Computed values

AgCl4Li in C2/c, #15 | r2SCAN+rVV10 | energy above hull: 17 meV/atom | cohesive energy: 2.69 eV/atom | density: 3.23 g/cm³
AgBS2 in C2/c | LDA | hole mass (harmonic mean over directions): 0.612 m_e
LiSr3TcO6 in R-3c | r2SCAN | mean electron effective mass: 17.00 electron masses
La2Pt6SiSn in Pmmn, #59 | r2SCAN | plasma frequency: 3.65 eV | rms Fermi velocity: 4.55 ×10⁵ m/s | resistivity times mean free path: 18.5 ×10⁻¹⁶ Ω m² | lowest plasma frequency: 3.20 eV | highest plasma frequency: 4.09 eV | resistivity times mean free path along best axis: 15.4 ×10⁻¹⁶ Ω m²
AlCl4Hg2Tl in P1, #1 | r2SCAN+rVV10 | formation energy: -1.21 eV per atom
Au2CaGe2 in I4/mmm, #139 | r2SCAN | volume: 20.4 Å³ per atom [lab value: volume = 20.08 Å³/atom (diffraction)]
Ag4Pd3 in Immm, #71, (010) slab, 9.9 Å thick layer | HSE06 | density of states within about 0.2 eV of the Fermi level: 0.250 states/eV per atom
BiNb3O24P6 in R3, #146 | r2SCAN | bulk modulus: 56 GPa
beta-indium monoselenide, N-on-Se substitution, growth conditions giving the lowest defect formation energy | r2SCAN+rVV10 with HSE06 band edges | formation energy with Fermi level in mid gap: 2.33 eV
Al3CuZr12 in P4/mmm, #123 | r2SCAN | unscreened plasma energy of free electrons: 3.06 eV | lowest plasmon: 16.18 eV | plasmonic quality −ε1/ε2 at 633 nm: 0.20 | sunlight absorbed by an opaque piece: 37 % | daylight through a 10 nm film: 21 % | width of hyperbolic range: 0.00 eV
Ga2GeNa2Se6 in Fdd2, #43 | r2SCAN+rVV10 and r2SCAN | strongest infrared line: 219 cm-1 | strongest infrared line's intensity: 283 km/mol | total infrared intensity: 1917 km/mol | highest polar longitudinal frequency: 304 cm-1
InO(OH) in Pmn21, at 300 K | r2SCAN | lattice thermal conductivity (a): 22 W/(m K) | lattice thermal conductivity (b): 13 W/(m K) | lattice thermal conductivity (c): 16 W/(m K)
AgBr6Re in R-3, #148 | r2SCAN+rVV10 | sizes of spin moments (with spin-orbit coupling, Re): 1.37 μB | net spin moment (with spin-orbit coupling): 1.94 μB per formula unit
ClCuP4Se3 in P2_1/c, #14 | r2SCAN + SOC | r2SCAN gap with the coupling: 1.66 eV
KTl2AsCl6 in R-3 | r2SCAN+rVV10 | energy above hull: 39 meV/atom | cohesive energy: 2.93 eV/atom | density: 4.15 g/cm³ | formation energy with spin-orbit coupling: -1.237 eV/atom
Be2TeS in I-42d, Al on Be's site | r2SCAN with HSE06 band edges | transition level above valence band (+1/0): 2.85 eV | transition level below conduction band (+1/0): 0.14 eV | transition level above valence band (0/-1): 2.91 eV | transition level below conduction band (0/-1): 0.08 eV
ordered Cd0.5Zn0.5Se in I-42d, #122, In-on-Cd substitution | HSE06 | transition level above valence band (+1/0): 1.88 eV | transition level below conduction band (+1/0): 0.02 eV
F-43m ZnSe(110) on F-43m GaP(110) | HSE06 | valence offset (film less substrate): -0.47 eV
Ga2Se5 in C2/m | HSE06 | calculated least direct gap: 2.30 eV
Ga3Pt2 in P-3m1, #164 | r2SCAN | resistivity times mean free path along worst axis: 25.8 ×10⁻¹⁶ Ω m²
GaMo2Ni in F-43m, #216, in the Fe2NiGa lattice | HSEsol | calculated band gap: 0.00 eV
Ba3InP in C2/m, #12 | r2SCAN+rVV10 | electrons per atom (filled shells, P 3p): 5.0 | band centre from the Fermi level (filled shells, P 3p): -1.82 eV
Lu31SbO32(O2)16 in Cm | HSE06 | calculated band gap: 4.42 eV
Ba3Nb2O9Sr in P-3m1, #164, (01-11) slab, top layer BaO, then Ba, from the bulk band edges | HSE06 | surface ionization energy: 4.48 eV